Task: estimate the r2SCAN+U result for FeF4 in Fdd2.
Answer: magnetisation μ0M 0.00 T and lowest energy among non-FM spin configurations, referenced to FM -10 meV per magnetic atom

Q: What does DFT (r2SCAN) give for ottemannite (Sn2S3) in Pnma?
A: The total magnetic moment per atom is 0.0 μB/atom.

Task: estimate the DFT (r2SCAN) result for V2Au4Al2C in P-3m1.
Answer: total magnetic moment per atom 0.0 μB/atom

Task: estimate the r2SCAN+D4 result for C3PO3N3 in R3m.
Answer: mass density 1.67 g/cm^3 and E_compound − E_competing phases 386 meV/atom

Task: estimate the DD-RSH-CAM result for t-Na3PS4.
Answer: calculated DD-RSH-CAM Eg(min. direct) − Eg(fundamental) 0.00 eV

Task: estimate the DFT (LDA) result for β-cristobalite SiO2 in I-42d (P = 8 GPa).
Answer: volume per atom 11 Å3/atom
Experimentally, SiO2 (P3221) at ambient pressure has a volume of 12.56 Å³/atom (diffraction).

Q: What does vdW-DF3-opt2 give for BiCdSe2I in C2/m?
A: The formation energy is -0.5 eV atom⁻¹.

Task: estimate the r2SCAN+rVV10 result for RbCoBr3 in P63/mmc.
Answer: mass density 4.54 g/cm^3, E_compound − E_competing phases 20 meV/atom and crystal binding energy relative to isolated atoms 3.23 eV atom⁻¹

Q: What does DFT (r2SCAN) give for Cu6NiS7 in P3m1?
A: The total magnetic moment per atom is 0.0 μB/atom.

Q: What does DFT-PBEsol give for InAuPdGe in P3m1 (remark: without LO-TO splitting)?
A: The highest optical phonon frequency at Γ is 170 cm^-1.

Q: What does hybrid DFT (HSE06) give for SrHfN2 in P4/nmm?
A: The calculated smallest direct gap is 2.60 eV.

Q: What does r2SCAN+rVV10 give for Ag2PbSiSe4 in I222?
A: The formation energy is -0.4 eV atom⁻¹.

Task: estimate the r2SCAN+U result for Li17Mn7O22(SeO3) in Cm (remark: the magnetic order is undecided).
Answer: largest atomic magnetic moment 2.63 μB and magnetisation μ0M 0.55 T

Q: What does DFT (r2SCAN) give for Nb3Re in Immm?
A: The volume per atom is 17 Å3/atom.

Task: estimate the DFT-PBEsol result for Hf2CSn MAX phase.
Answer: intrinsic resistivity at 300 K 15 micro-ohm cm

Q: What does DFT-PBE give for Be3Cd2Si5P10 in C2?
A: The calculated smallest direct gap is 1.18 eV.